Simulation summary

## Ba₃Al₂As₄ (barium aluminum arsenide) (C2/c)
r2SCAN+rVV10 results
shear elastic modulus: 18.7 GPa
Young modulus: 49.2 GPa
Poisson's ratio ν: 0.32
theoretical density: 4.75 g cm⁻³
inverse volume compressibility: 44.3 GPa
A^U: 3.3
measured: Ba3Al2As4 (orthorhombic): density = 4.909 g/cm³ (200 K, from X-ray cell)

## Y2MgNi2 (P4/mbm)
r²SCAN results
shear elastic modulus: 28.5 GPa
Young modulus: 75.8 GPa
Poisson's ratio ν: 0.33
theoretical density: 5.25 g cm⁻³
inverse volume compressibility: 73.7 GPa
A^U: 0.63

## C₈H₁₀KNO₆S (P-1)
r2SCAN+rVV10 results
shear elastic modulus: 7.5 GPa
Young modulus: 19.8 GPa
Poisson's ratio ν: 0.33
theoretical density: 1.77 g cm⁻³
inverse volume compressibility: 18.4 GPa
A^U: 1.4

## CuCoSe₂ (copper cobalt selenide) (Cm)
r²SCAN results
shear elastic modulus: 18 GPa
Young modulus: 50 GPa

## Sr₂PdPtIn₄ intermetallic (Amm2)
r²SCAN results
shear elastic modulus: 27.5 GPa
Young modulus: 70.7 GPa
Poisson's ratio ν: 0.29
theoretical density: 7.89 g cm⁻³
inverse volume compressibility: 52.3 GPa
A^U: 0.88

## NiO₂F (P-1)
r2SCAN+U+rVV10 results
shear elastic modulus: 30.3 GPa
Young modulus: 73.7 GPa
Poisson's ratio ν: 0.22
theoretical density: 3.98 g cm⁻³
inverse volume compressibility: 26.1 GPa
A^U: 5.7

## CuPt₂Te₂ (copper platinum telluride) (R-3m)
r²SCAN results
shear elastic modulus: 33 GPa
Young modulus: 90 GPa

## SrCaMnGaO₅ (C2)
r2SCAN+U results
shear elastic modulus: 64.5 GPa
Young modulus: 166 GPa
Poisson's ratio ν: 0.29
theoretical density: 4.80 g cm⁻³
inverse volume compressibility: 132 GPa
A^U: 0.18

## Ba₂CuO₂F₂ (I4/mmm)
r²SCAN results
shear elastic modulus: 39.8 GPa
Young modulus: 104 GPa
Poisson's ratio ν: 0.30
theoretical density: 6.06 g cm⁻³
inverse volume compressibility: 87.4 GPa
A^U: 0.69

## HfNbN₂ (hafnium niobium nitride) (R-3m)
r²SCAN results
shear elastic modulus: 166 GPa
Young modulus: 420 GPa

## CoPdSe₂ (cobalt palladium selenide) (P4₂/mmc)
GGA-PBEsol results
shear elastic modulus: 10 GPa
Young modulus: 30 GPa

## CrVO4-type InPO4 (Cmcm)
r²SCAN results
shear elastic modulus: 57.9 GPa
Young modulus: 146 GPa
Poisson's ratio ν: 0.26
theoretical density: 4.78 g cm⁻³
inverse volume compressibility: 94.2 GPa
A^U: 0.44
measured: density = 4.9 g/cm³, bulk modulus = 97 GPa (powder, synchrotron XRD in a diamond anvil cell)

## Rh₃VO₆ (rhodium vanadium oxide) (R3)
r2SCAN+U results
shear elastic modulus: 100 GPa
Young modulus: 264 GPa

## Ta2VMo3 (P4/mmm)
r²SCAN results
shear elastic modulus: 67.1 GPa
Young modulus: 184 GPa
Poisson's ratio ν: 0.37
theoretical density: 12.2 g cm⁻³
inverse volume compressibility: 238 GPa
A^U: 1.1

## Ta₄InGaC₂ (tantalum indium gallium carbide) (P-6m2)
r²SCAN results
shear elastic modulus: 115 GPa
Young modulus: 290 GPa
Poisson's ratio ν: 0.26
theoretical density: 13 g cm⁻³
inverse volume compressibility: 199 GPa
A^U: 0.18

## ZnGa₆SnAs₈ (zinc gallium tin arsenide) (F-43m)
r2SCAN+rVV10 results
shear elastic modulus: 44 GPa
Young modulus: 109 GPa

## NaCl-type ZrAs
r²SCAN results
shear elastic modulus: 67.8 GPa
Young modulus: 172 GPa
Poisson's ratio ν: 0.27
theoretical density: 6.78 g cm⁻³
inverse volume compressibility: 126 GPa
A^U: 1.9

## SrIr₂Zn₂B (strontium iridium zinc boride) (P4/mmm)
r²SCAN results
shear elastic modulus: 82.7 GPa
Young modulus: 205 GPa
Poisson's ratio ν: 0.24
theoretical density: 10.2 g cm⁻³
inverse volume compressibility: 123 GPa
A^U: 0.72

## Bi₂AsSe (R-3m)
r2SCAN+rVV10 results
shear elastic modulus: 14 GPa
Young modulus: 38 GPa

## Zn₂AlO₂N (Cmc2₁)
r²SCAN results
shear elastic modulus: 66.1 GPa
Young modulus: 175 GPa
Poisson's ratio ν: 0.32
theoretical density: 5.00 g cm⁻³
inverse volume compressibility: 164 GPa
A^U: 0.20

## TiTeSe (P2/m)
r2SCAN+rVV10 results
shear elastic modulus: 20.6 GPa
Young modulus: 50.7 GPa
Poisson's ratio ν: 0.23
theoretical density: 5.67 g cm⁻³
inverse volume compressibility: 27.0 GPa
A^U: 2.2
measured: TiTeSe (CdI2 type, P-3m1): density = 5.79 g/cm³ (X-ray diffraction)

## HfZr₂Al₄C₆ (hafnium zirconium aluminum carbide) (R-3m)
r²SCAN results
shear elastic modulus: 146 GPa
Young modulus: 352 GPa
Poisson's ratio ν: 0.21
theoretical density: 5.72 g cm⁻³
inverse volume compressibility: 201 GPa
A^U: 0.03

## FeCo₅Ge₃ (iron cobalt germanide) (P6₃/mcm)
r²SCAN results
shear elastic modulus: 58 GPa
Young modulus: 157 GPa

## CeRu₄B₄ (cerium ruthenium boride) (I4₁/acd)
r²SCAN results
shear elastic modulus: 136 GPa
Young modulus: 347 GPa
Poisson's ratio ν: 0.28
theoretical density: 9.27 g cm⁻³
inverse volume compressibility: 261 GPa
A^U: 0.06

## SrBi₂FeO₆ (strontium bismuth iron oxide) (R3)
r2SCAN+U results
shear elastic modulus: 29.2 GPa
Young modulus: 80.8 GPa
Poisson's ratio ν: 0.38
theoretical density: 7.45 g cm⁻³
inverse volume compressibility: 109 GPa
A^U: 1.2

## Y₂FeIr₄Ge₃ (yttrium iron iridium germanide) (P-4m2)
r²SCAN results
shear elastic modulus: 54.7 GPa
Young modulus: 149 GPa
Poisson's ratio ν: 0.36
theoretical density: 11.6 g cm⁻³
inverse volume compressibility: 175 GPa
A^U: 0.17

## K₂Mn₂O₃ (potassium manganese oxide) (P2₁/c)
r2SCAN+U results
shear elastic modulus: 24.7 GPa
Young modulus: 66.1 GPa
Poisson's ratio ν: 0.34
theoretical density: 3.51 g cm⁻³
inverse volume compressibility: 66.3 GPa
A^U: 1.4

## Sr₂Co₂P₂N (C2/m)
r²SCAN results
shear elastic modulus: 50.3 GPa
Young modulus: 124 GPa
Poisson's ratio ν: 0.23
theoretical density: 5.03 g cm⁻³
inverse volume compressibility: 74.8 GPa
A^U: 0.58

## Fe₂Ge₃ (iron germanide) (Pcca)
r²SCAN results
shear elastic modulus: 73.8 GPa
Young modulus: 180 GPa
Poisson's ratio ν: 0.22
theoretical density: 7.82 g cm⁻³
inverse volume compressibility: 108 GPa
A^U: 0.29

## PdAlO₂ (palladium aluminum oxide) (R-3m)
r²SCAN results
shear elastic modulus: 103 GPa
Young modulus: 265 GPa
Poisson's ratio ν: 0.29
theoretical density: 6.63 g cm⁻³
inverse volume compressibility: 202 GPa
A^U: 2.0

## Hf₂ZrCu intermetallic (P4/mmm)
r²SCAN results
shear elastic modulus: 51.8 GPa
Young modulus: 135 GPa
Poisson's ratio ν: 0.30
theoretical density: 10.8 g cm⁻³
inverse volume compressibility: 115 GPa
A^U: 0.33

## PdTi₉O₂₀ (palladium titanium oxide) (I-4)
r²SCAN results
shear elastic modulus: 63 GPa
Young modulus: 169 GPa